Calculated properties

| formula | symmetry | system | measured | method | remark | result |
|---|---|---|---|---|---|---|
| YRhIr2B | P4/mmm, No. 123 | - | - | r²SCAN | - | Y 4d partial density of states at the Fermi level per eV per Y atom 0.043; Rh 4d partial density of states at the Fermi level per eV per Rh atom 1.05; Ir 5d partial density of states at the Fermi level per eV per Ir atom 0.83; B 2p partial density of states at the Fermi level per eV per B atom 0.023 |
| melt-quenched amorphous Te0.39Ge0.34Se0.27 | - | - | - | r²SCAN with HSE06's shift | a learned potential made the glass; this method failed a lab check: Tauc gap, between like materials | calculated Tauc bandgap E_g 0.743 eV |
| CoCu | C2, No. 5 | - | - | SevenNet-0 (machine-learned potential) | without LO-TO splitting | maximum zone-center phonon frequency (no LO-TO splitting) 253 cm^-1 |
| ScCoTiSi2 | C2/m, No. 12 | - | - | r²SCAN | - | atomic volume 14.8 A^3/atom |
| kuksite (Pb3Zn3(TeO6)(PO4)2) | - | - | - | r²SCAN | - | main Raman peak position 85 cm^-1; integrated intensity of the strongest Raman line as a percentage of the total 21; Raman efficiency of the strongest peak 95 ×10⁻⁹ per cm per sr; Raman efficiency (total) 450 ×10⁻⁹ per cm per sr; average ion-clamped dielectric constant 3.71 |
| NiSn(PO4)2 | P21/m, No. 11 | - | - | r²SCAN+U | - | maximum phonon wavenumber 1283 cm^-1; highest long-wavelength LO phonon frequency ω_LO 1280 cm^-1; phonon band centre 493 cm^-1; T_D derived from the average phonon frequency 945 K; largest frequency gap in the phonon band structure 164 cm^-1; zero-point energy correction 91.7 meV per atom |
| CaAu2 | P63/mmc, No. 194 | - | - | r²SCAN | - | CIE L* 78; CIELAB a* -5; yellowness (b*) 0.00; metric chroma C*_ab 5 |
| C8H6O4S2W | P-1 | at 1 GPa | C8H6O4S2W (P-1) at ambient pressure: volume 13.60 Å³/atom (100 K, diffraction) | HSE06+D3 | - | atomic volume 12.5 A^3/atom |
| hodgkinsonite (Zn2MnSiO4(OH)2) | - | - | - | r²SCAN+U | - | Mn-site V_zz 2.74 ×10²¹ V/m²; asymmetry parameter of the electric field gradient at Mn 0.46; Mn quadrupolar coupling constant C_Q (absolute value) 21.9 MHz; highest nuclear quadrupole resonance frequency of manganese 6.32 MHz; Si-site V_zz 0.78 ×10²¹ V/m²; asymmetry parameter of the electric field gradient at Si 0.34 |
| Hf3O5 | Cc, No. 9 | - | - | r²SCAN | - | theoretical density 10.37 g/cc; formation energy with respect to competing phases 69 meV per atom; cohesive energy E_c 7.66 eV/atom; density of states at the Fermi level 0.08 per eV per atom |
| Li3Mn3CrO8 | C2/m, No. 12 | - | - | HSE06 | - | max. abs. magnetic moment per Mn atom (within atomic spheres) 3.33 μ_B; max. abs. magnetic moment per Cr atom (within atomic spheres) 2.40 μ_B; max. abs. magnetic moment per O atom (within atomic spheres) 0.13 μ_B |
| ZrCu4Al | F-43m, No. 216 | Sn at the Al position, 1 in 4 | - | HSE06 | - | density of electronic states g(E) within roughly 0.4 eV on either side of the Fermi level 0.502 states/eV per atom |
| Ni12SnSb3 | P4/mmm, No. 123 | - | - | r²SCAN | - | density of states at the Fermi level with spin-orbit coupling 0.76 per eV per atom |
| Zr2AlC | R-3m, No. 166 | - | - | r²SCAN | - | volume-normalized absorption cross section of a small nanosphere in water (400–700 nm) 13 μm²/μm³; volume-normalized absorption cross section of a small nanosphere in water (700–1350 nm) 5.5 μm²/μm³ |
| BaSnZnSb2 | Cmc21 | - | - | MACE-MPA-0 (machine-learned potential) | - | bulk modulus 33 GPa |
| Ba3GeO5 | P-43m | - | - | r²SCAN | signs depend on the cell's orientation | d14 (SHG) 6.05 pm/V |
| BaSb2O6 | P-31m, No. 162 | N at the O position | - | r²SCAN with HSE06 band edges | - | transition level ε(+1/0) measured from the VBM 1.43 eV; transition level ε(+1/0) measured down from the CBM 3.40 eV; transition level ε(0/-1) measured from the VBM 3.00 eV; transition level ε(0/-1) measured down from the CBM 1.83 eV |
| CaInAl | Pnma, No. 62 | - | - | r²SCAN | - | optical reflectivity R at 450 nm 63 %; optical reflectivity R at 550 nm 61 %; optical reflectivity R at 633 nm 56 %; optical reflectivity R at 650 nm 56 % |
| SrCaNF | R3m, No. 160 | C at the N position | - | r²SCAN with HSE06 band edges | further charges may be stable | transition level ε(+1/0) measured from the VBM 1.24 eV; transition level ε(+1/0) measured down from the CBM 1.61 eV; transition level ε(0/-1) measured from the VBM 2.01 eV; transition level ε(0/-1) measured down from the CBM 0.84 eV |
| YPt2B2C | I4/mmm, No. 139 | - | - | PBEsol + SOC | - | ρ (I ∥ a) at 300 K 47 μΩ-cm; c-axis resistivity at 300 K 52 μΩ-cm |
| graftonite Fe3(PO4)2 | P21/c, No. 14 | - | - | r²SCAN+U | - | mean Bader basin volume V_Bader of Fe 11.0 Å3; mean Bader basin volume V_Bader of P 2.7 Å3; mean Bader basin volume V_Bader of O 14.1 Å3 |
| MgCdSeS | P1 | - | - | PET-MAD-S 1.6 (machine-learned potential) | - | frequency of the lowest Γ-point optical mode (negative values denote imaginary frequencies) 38.44 cm^-1 |
| CuCoFeF6 | P42nm, No. 102 | - | - | r²SCAN+U | - | specific heat at constant volume at 298 K 0.665 kJ/(kg K) |
| MgCrO4·11H2O | P-1 | - | - | r²SCAN+rVV10 | - | energy above the ground-state hull 3 meV per atom; cohesive energy E_c 3.82 eV/atom; theoretical density 1.61 g/cc |
| W2Ni8Pt | C2/m | - | - | r²SCAN | - | stiffness coefficient c46 -3.8 GPa |
| ScInSe2 | R3m, No. 160 | Mg at the Sc position, in the growth that favours it most | - | r²SCAN+rVV10 with HSE06 band edges | - | formation energy with the Fermi level at midgap 0.06 eV |
| MgPt2B | P6222, No. 180 | - | - | r²SCAN | - | B quadrupolar coupling constant C_Q (absolute value) 1.36 MHz; highest nuclear quadrupole resonance frequency of boron 0.708 MHz |
| Na2Nb2O5Cl2 | I4/mmm | - | - | r²SCAN | - | Nb–O nearest-neighbor distance 1.89 Å; Na–O nearest-neighbor distance 2.68 Å; Nb–Cl nearest-neighbor distance 2.73 Å |
| RbLiMgSe2 | I-4m2, No. 119 | - | - | PBEsol | - | bulk modulus 24 GPa |
| SrV(PO4)2 | P-1, No. 2 | - | - | r²SCAN+U shifted to the HSE06 gap | - | refractive index n (λ → ∞) 1.76; ε_∞ 3.10; refractive index at a wavelength of 589 nm 1.80; long-wavelength birefringence 0.180; optical birefringence at 589 nm 0.204; Abbe's number 25 |
| Ir2In2B | Immm | - | - | HSE06 | - | frequency of the lowest Γ-point optical mode (negative values denote imaginary frequencies) 82.94 cm^-1 |
| Na3Np2SbTe6 | C2/m | - | - | r²SCAN+rVV10 shifted to the HSE06 gap | - | calculated E_onset − E_g 0.04 eV; E_onset (direct absorption, α = 10/μm) 2.10 eV; ideal solar cell efficiency η (thickness L = 0.5 μm, direct absorption) 22.9 % |